Calculated properties

Q: What does r2SCAN give for MnCo<sub>4</sub> (I4/m, no. 87)?
A: The abs. cross section per particle volume (small sphere in water, 400–700 nm) is 15 μm²/μm³ and the abs. cross section per particle volume (small sphere in water, 700–1350 nm) is 4.8 μm²/μm³.

Q: What does r2SCAN give for the 193Ir Mössbauer parameters of Zr<sub>3</sub>IrCu<sub>2</sub>Al<sub>3</sub> (P-62m, no. 189)?
A: The δ(Ir) relative to metallic Ir is 1.38 mm/s.

Task: estimate the r2SCAN+rVV10 result for C2/m Ni3Sn4(100) on I-42d CuGaS2(101).
Answer: shortest nearest-neighbor distance across the interface 2.09 Å

Q: What does HSE06 give for LaNbO<sub>4</sub> (Cmc2<sub>1</sub>, no. 36)?
A: The calculated energy gap is 4.52 eV.
Measurements on LaNbO4 (monoclinic fergusonite, C2/c) find a band gap of 4.35 eV (powder, UV-vis diffuse reflectance).